{"formula": "Fe4Co3Ir", "sg": "Im-3m", "case": "double counting: fixed, kelvin: 600", "xc": "PBEsol+DMFT at 600 K with a fixed double counting", "magnetic-ion share of the DMFT DOS at the gap edge where that share is smaller (0 if gapless or if a wide band sets the gap) [%]": 0.0}
{"formula": "LaMnAsSe", "sg": "No. 59", "xc": "DFT (r2SCAN)", "calculated band gap [eV]": 0.3}
{"formula": "Lu3B2N3", "sg": "Cmmm", "xc": "DFT (r2SCAN)", "enthalpy of formation [eV/atom]": -1.6}
{"formula": "rock-salt NbC", "sg": "No. 225", "xc": "DFT (r2SCAN)", "DOS near EF (about ±0.2 eV) [states/eV per atom]": 0.354, "average Fermi velocity [10⁵ m/s]": 8.416, "direction-averaged Drude plasma frequency [eV]": 7.657, "directionally averaged resistivity–mean free path product [10⁻¹⁶ Ω m²]": 7.162}
{"formula": "Cs2LiCoF6", "sg": "No. 166", "xc": "PBE0", "max. atomic spin moment ms [μB]": 3.277}
{"formula": "MgRhIn", "sg": "No. 47", "xc": "DFT (r2SCAN)", "ρ [g/cc]": 6.62, "formation energy ΔEcp relative to the most competing phases [meV/atom]": -32, "atomisation energy per atom [eV/atom]": 3.67, "DOS at the Fermi level [per eV per atom]": 0.32}
{"formula": "KVBr3", "sg": "No. 14", "xc": "DFT (r2SCAN)", "maximum magnetic moment on an individual atom [μB]": 2.51, "μ_0M_s [T]": 0.00, "energy advantage of parallel spin alignment over the best alternative arrangement [meV per magnetic atom]": -96}
{"formula": "Pt2CuAl", "sg": "No. 156", "case": "fixed Ag2CuAl cell", "xc": "DFT (r2SCAN)", "DOS near EF (about ±0.2 eV) [states/eV per atom]": 0.375, "average Fermi velocity [10⁵ m/s]": 6.189, "direction-averaged Drude plasma frequency [eV]": 5.436, "ħω_p,ab [eV]": 6.274, "free-carrier plasma energy in the c direction [eV]": 3.149, "directionally averaged resistivity–mean free path product [10⁻¹⁶ Ω m²]": 13.54}
{"formula": "CuMgNi3O5", "sg": "C2/m", "xc": "r²SCAN+rVV10", "calculated band gap [eV]": 0.9}
{"formula": "HfTiF8", "sg": "No. 15", "xc": "r²SCAN+rVV10", "shear modulus μ [GPa]": 39, "Young's modulus of elasticity [GPa]": 100}
{"formula": "Pb2AlF4", "sg": "No. 139", "xc": "DFT (r2SCAN)", "ρ [g/cc]": 7.33, "DOS at the Fermi level [per eV per atom]": 0.35}
{"formula": "Sr3Co2W2O12", "sg": "No. 115", "xc": "DFT (r2SCAN)", "enthalpy of formation [eV/atom]": -2.4}
{"formula": "BeCoO2", "sg": "No. 122", "xc": "r²SCAN+U", "calculated smallest direct band-gap energy Eg,dir [eV]": 3.53}
{"formula": "rock-salt SrSe", "xc": "rSCAN", "conduction-band effective mass [m₀]": 0.39}
{"formula": "HfGeO4", "sg": "No. 88", "xc": "HSE06@PBE", "calculated smallest direct gap [eV]": 6.321}
{"formula": "TaOCl2", "sg": "No. 12", "xc": "DFT (r2SCAN)", "ion-clamped dielectric constant": 4.63}
{"formula": "GaN", "case": "-2.25% isotropic strain within the (0001) plane", "xc": "DFT-PBEsol", "Hill-averaged shear modulus GH [GPa]": 107.9, "Young's modulus E in the Hill approximation [GPa]": 277.9, "single-crystal elastic constant C11 [GPa]": 381.7, "single-crystal elastic constant C12 [GPa]": 163.7, "single-crystal elastic constant C13 [GPa]": 110.2, "experiment": "unstrained GaN (P63mc): shear modulus = 120 GPa (isotropic average), Young's modulus = 295 GPa (nanoindentation), C12 = 145 GPa (single crystal, 300 K); unstrained GaN (wurtzite, P63mc): C11 = 390 GPa, C13 = 106 GPa (single crystal, bulk)"}
{"formula": "α-GeTe", "case": "-0.75% isotropic strain within the (0001) plane", "xc": "DFT-PBEsol", "lowest optical phonon frequency at Γ (imaginary shown as negative) [1/cm]": 86.67}
{"formula": "[Zn(ZrF6)(pyrazine)2]_n (ε = +0.5%)", "xc": "The DFT code (rVV10)", "pore-limiting diameter [Å]": 3.94, "−ΔE_ads(CO2) [kJ mol⁻¹]": 57.0, "−ΔE_ads(C2H2) [kJ mol⁻¹]": 60.8, "Xe binding energy [kJ mol⁻¹]": 45.5}
{"formula": "Ti5VN6 (100) surface", "sg": "No. 12", "case": "thickness t = 6.3 Å", "xc": "DFT (r2SCAN)", "surface energy σ [J/m²]": 1.3}
{"formula": "Sb2Po2Se", "sg": "No. 166", "xc": "r²SCAN with spin-orbit coupling", "band gap calculated with r2SCAN including spin-orbit coupling [eV]": 0.00}
{"formula": "LiTl2CrCl6", "sg": "No. 164", "xc": "r²SCAN+U", "magnetic moment [Bohr magnetons per atom]": 0.0}
{"formula": "rock-salt PbSe", "sg": "Fm-3m", "xc": "DFT-PBEsol", "Hill-averaged shear modulus GH [GPa]": 30.31, "Young's modulus E in the Hill approximation [GPa]": 76.57, "single-crystal elastic constant C11 [GPa]": 138.8, "single-crystal elastic constant C12 [GPa]": 11.43, "single-crystal elastic constant C44 [GPa]": 17.50, "experiment": "shear modulus = 25.4 GPa, Young's modulus = 64.8 GPa, C11 = 123.7 GPa (rock salt, 298 K), C12 = 19.8 GPa (rock salt, 195.8 K), C44 = 15.9 GPa (300 K)"}
{"formula": "BaH2", "sg": "No. 225", "xc": "DFT (LDA)", "calculated band gap [eV]": 0.9}